DFT results

Crystal & Space group & Theory & Remark & Result & experiment \\
\hline
Sr-Mg-Zn-Sn compound SrMg$_{2}$Zn$_{2}$Sn$_{2}$ & R-3m & DFT (r2SCAN) & - & hull distance 82 meV/atom; atomisation energy per atom 2.41 eV atom⁻¹; density of states at the Fermi level 0.18 per eV per atom; band value of the electronic specific heat coefficient 3.01 mJ/(mol K²); crystal density 5.05 g/cm³; formation energy with SOC -0.315 eV atom⁻¹ & - \\
Np-Be compound NpBe$_{13}$ & Fm-3c & DFT (r2SCAN) & - & hull distance 0.0 meV/atom; atomisation energy per atom 3.99 eV atom⁻¹; density of states at the Fermi level 0.17 per eV per atom; band value of the electronic specific heat coefficient 5.7 mJ/(mol K²); crystal density 4.38 g/cm³; formation energy with SOC -0.146 eV atom⁻¹ & Sommerfeld coefficient = 900 mJ/(mol K²) (roughly, the value for 0 K, by heat capacity, on a single crystal), density = 4.347 g/cm³ (X-ray density) \\
Nb-Ru compound NbRu$_{5}$ & Cmmm & DFT (r2SCAN) & - & hull distance 76 meV/atom; atomisation energy per atom 6.37 eV atom⁻¹; density of states at the Fermi level 0.96 per eV per atom; band value of the electronic specific heat coefficient 13.50 mJ/(mol K²); crystal density 11.6 g/cm³ & - \\
tantalum ruthenium arsenide TaRuAs & P-6m2 & DFT (r2SCAN) & - & hull distance 137 meV/atom; atomisation energy per atom 6.09 eV atom⁻¹; density of states at the Fermi level 0.20 per eV per atom; band value of the electronic specific heat coefficient 1.44 mJ/(mol K²); crystal density 12.98 g/cm³; formation energy with SOC -0.383 eV atom⁻¹ & - \\
silver bismuth fluoride Ag$_{7}$BiF$_{12}$ & R-3 & DFT (r2SCAN) & - & hull distance 99 meV/atom; atomisation energy per atom 3.06 eV atom⁻¹; density of states at the Fermi level 0.47 per eV per atom; band value of the electronic specific heat coefficient 22.2 mJ/(mol K²); crystal density 6.40 g/cm³; formation energy with SOC -1.381 eV atom⁻¹ & - \\
Ti-Nb-Zn compound Ti$_{5}$NbZn$_{6}$ & Immm & DFT (r2SCAN) & - & hull distance 14 meV/atom; atomisation energy per atom 3.46 eV atom⁻¹; density of states at the Fermi level 0.52 per eV per atom; band value of the electronic specific heat coefficient 14.8 mJ/(mol K²); crystal density 6.51 g/cm³ & - \\
Nd-Au-Pb compound NdAuPb & P6$_{3}$/mmc & DFT (r2SCAN) & 4f levels left out & hull distance 150 meV/atom; density of states at the Fermi level 0.34 per eV per atom; band value of the electronic specific heat coefficient 2.43 mJ/(mol K²); crystal density 11.52 g/cm³; formation energy with SOC -0.696 eV atom⁻¹ & - \\
Sr-Cu-Au-Sn compound SrCuAu$_{4}$Sn$_{2}$ & R-3m & DFT (r2SCAN) & - & hull distance 77 meV/atom; atomisation energy per atom 3.56 eV atom⁻¹; density of states at the Fermi level 0.27 per eV per atom; band value of the electronic specific heat coefficient 5.04 mJ/(mol K²); crystal density 11.22 g/cm³; formation energy with SOC -0.321 eV atom⁻¹ & - \\
Ag-Zn-Ga compound Ag$_{6}$ZnGa$_{8}$ & R-3 & DFT (r2SCAN) & - & hull distance 104 meV/atom; atomisation energy per atom 2.67 eV atom⁻¹; density of states at the Fermi level 0.26 per eV per atom; band value of the electronic specific heat coefficient 9.3 mJ/(mol K²); crystal density 7.72 g/cm³ & - \\
strontium bismuth rhodium oxide SrBiRhO$_{6}$ & P-31c & DFT (r2SCAN) & - & hull distance 79 meV/atom; atomisation energy per atom 4.34 eV atom⁻¹; density of states at the Fermi level 0.28 per eV per atom; band value of the electronic specific heat coefficient 5.85 mJ/(mol K²); crystal density 6.13 g/cm³; formation energy with SOC -1.337 eV atom⁻¹ & - \\
Ti-Ru-Al compound TiRu$_{3}$Al$_{2}$ & P4/mmm & DFT (r2SCAN) & - & hull distance 18 meV/atom; atomisation energy per atom 5.91 eV atom⁻¹; density of states at the Fermi level 0.69 per eV per atom; band value of the electronic specific heat coefficient 9.72 mJ/(mol K²); crystal density 8.20 g/cm³ & - \\
BaYNiSe3 & Cmcm & r2SCAN+rVV10 & - & hull distance 50 meV/atom; atomisation energy per atom 5.03 eV atom⁻¹; density of states at the Fermi level 0.22 per eV per atom; band value of the electronic specific heat coefficient 3.12 mJ/(mol K²); crystal density 5.73 g/cm³ & - \\
Pt-Cu-Ga compound Pt$_{2}$CuGa$_{3}$ & R-3c & DFT (r2SCAN) & - & hull distance 62 meV/atom; atomisation energy per atom 4.45 eV atom⁻¹; density of states at the Fermi level 0.30 per eV per atom; band value of the electronic specific heat coefficient 4.26 mJ/(mol K²); crystal density 11.1 g/cm³; formation energy with SOC -0.472 eV atom⁻¹ & - \\
Fe-Zn compound FeZn$_{4}$ & I4/m & DFT (r2SCAN) & - & hull distance 52 meV/atom; atomisation energy per atom 2.08 eV atom⁻¹; density of states at the Fermi level 0.38 per eV per atom; band value of the electronic specific heat coefficient 4.45 mJ/(mol K²); crystal density 7.87 g/cm³ & - \\
NiRh3In4 & I4/mmm & DFT (r2SCAN) & - & hull distance 50 meV/atom; atomisation energy per atom 4.22 eV atom⁻¹; density of states at the Fermi level 0.53 per eV per atom; band value of the electronic specific heat coefficient 10.00 mJ/(mol K²); crystal density 10.6 g/cm³ & - \\
Mg-Au-Sn compound Mg$_{7}$Au$_{2}$Sn & I4/mmm & DFT (r2SCAN) & - & hull distance 40 meV/atom; atomisation energy per atom 2.57 eV atom⁻¹; density of states at the Fermi level 0.31 per eV per atom; band value of the electronic specific heat coefficient 7.3 mJ/(mol K²); crystal density 5.22 g/cm³; formation energy with SOC -0.380 eV atom⁻¹ & - \\